Computed values

## cesium silver rhodium chloride Cs2AgRhCl6 in Fm-3m
r2SCAN results
lowest zone-center optical phonon frequency (negative if imaginary): 55.51 1/cm
linear birefringence (e-ray index minus o-ray index): 0.000

## lead cadmium selenide PbCd5Se6 in R3
SevenNet-0 (machine-learned potential) results
lowest zone-center optical phonon frequency (negative if imaginary): 28.96 1/cm

## stannite-type Cu2ZnGeTe4
PET-OMat-S+D3(BJ) (machine-learned potential) results
lowest zone-center optical phonon frequency (negative if imaginary): 46.67 1/cm
mean κ_lat (T = 300 K): 7.819 W/m·K
κ_lat ⊥ c at room temperature: 8.395 W/m·K
κ_L,c(300 K): 6.668 W/m·K
average κ_L at room temperature (isotopically pure): 8.011 W/m·K
experimental value: thermal conductivity = 3.8 W/(m K) (295 K, less the electrons' part, room-temperature lattice conductivity)

## scandium molybdenum oxide Sc6MoO12 in R-3
PBEsol0 results
lowest zone-center optical phonon frequency (negative if imaginary): 123.1 1/cm

## PtNi3O6 in R3
MACE-MPA-0 (machine-learned potential) results
lowest zone-center optical phonon frequency (negative if imaginary): 154.7 1/cm

## bismuth gallium oxide BiGaO3 in R3c
PBEsol results
lowest zone-center optical phonon frequency (negative if imaginary): 86.61 1/cm
mean κ_lat (T = 300 K): 4.474 W/m·K
κ_lat ⊥ c at room temperature: 4.283 W/m·K
average κ_L at room temperature (isotopically pure): 4.477 W/m·K

## Cs2NaRhI4Br2 in C2/m, on the lattice of Rb2NaRhI4Br2
r2SCAN+D3(BJ) results
lowest zone-center optical phonon frequency (negative if imaginary): 26.57 1/cm
ε_∞ (isotropic average): 4.144
isotropically averaged refractive index n(λ → ∞): 2.036

## MoSiC2 in Pmn21
PBEsol results
lowest zone-center optical phonon frequency (negative if imaginary): 80.08 1/cm

## barium fluosilicate in Fm-3m, +4.5% biaxial strain in the (001) plane, other dimensions held
PBEsol results
lowest zone-center optical phonon frequency (negative if imaginary): 54.32 1/cm
ε_∞ (isotropic average): 1.770
isotropically averaged refractive index n(λ → ∞): 1.330
linear birefringence (e-ray index minus o-ray index): 0.010

## vanadium gallium carbide V2GaC in R3m
HSE06 results
lowest zone-center optical phonon frequency (negative if imaginary): 126.6 1/cm

## ordered Cd0.75Zn0.25Se0.75Te0.25 in Cm, -0.75% uniaxial strain along [100]
PBEsol results
lowest zone-center optical phonon frequency (negative if imaginary): 28.20 1/cm

## PbAgBi in P63mc, on the lattice of CdAgBi
PET-OMAD-S (machine-learned potential) results
lowest zone-center optical phonon frequency (negative if imaginary): 49.78 1/cm